Calculated properties

| Formula | Space group | Case | Theory | Gibbs free energy relative to the stable Pourbaix phases at 1.23 V and pH 7 [eV per atom] | Dissolved plus gaseous atom fraction on an O- and H-free basis (pH = 7, E = 1.23 V) [%] | Volume of oxygen-bearing solid decomposition products relative to the original volume at 1.23 V and pH 7 |
|---|---|---|---|---|---|---|
| LiCuAl | P3m1 | pH: 7 | a Pourbaix diagram (r²SCAN, with tabulated energies of ions and oxides) | 4.36 | 33 | 1.7 |